Calculated properties

AgCu2Sn (space group F-43m, no. 216) was studied in rev-vdW-DF2, where its V/N equals 16.8 Å³/atom.
CaZn2N2 (space group P6_3/mmc, no. 194) was studied in HSE, where its calculated E_gap equals 1.61 eV. As measured, CaZn2N2 (trigonal, isostructural to CaMg2N2, P-3m1) has a band gap of 1.92 eV (ceramic, 300 K, photoluminescence).
ScAlN2 (space group R3m, no. 160) was studied in GGA-PBE (remark: doubtful), where its directionally averaged hole effective mass (harmonic mean) equals 2.276 m_0.
Au2SnIn (space group P3m1, no. 156) was studied in GGA-PBEsol, where its Fermi-surface average of v_F equals 10.02 10⁵ m/s, its direction-averaged Drude plasma frequency equals 7.513 eV, its free-carrier plasma energy in the ab plane equals 7.282 eV, its intraband plasma energy for polarisation parallel to the c axis equals 7.953 eV, its mean ρ_0 × λ over crystal directions equals 10.17 10⁻¹⁶ Ω m² and its ab-plane ρ × λ equals 10.88 10⁻¹⁶ Ω m².
Within LDA, WMoCAl (space group P3m1) is found to have a V/N of 12.7 Å³/atom.
FeTcO3 (space group Pnma, no. 62) was studied in r²SCAN+U, where its magnetic moment equals 0.00 μB/atom.
Within r²SCAN+U, CsAlTiO4 (space group R-3m, no. 166) is found to have a magnetic moment of 0.00 μB/atom.
Within PET-OMat-S+D3(BJ) (machine-learned potential), GeSSe (space group P3m1, no. 156) (uniaxial [0001] strain of -0.5%) is found to have an E_strained − E_unstrained of 0.001 meV atom⁻¹ and a uniaxial tensile stress (negative in compression) of 0.021 GPa.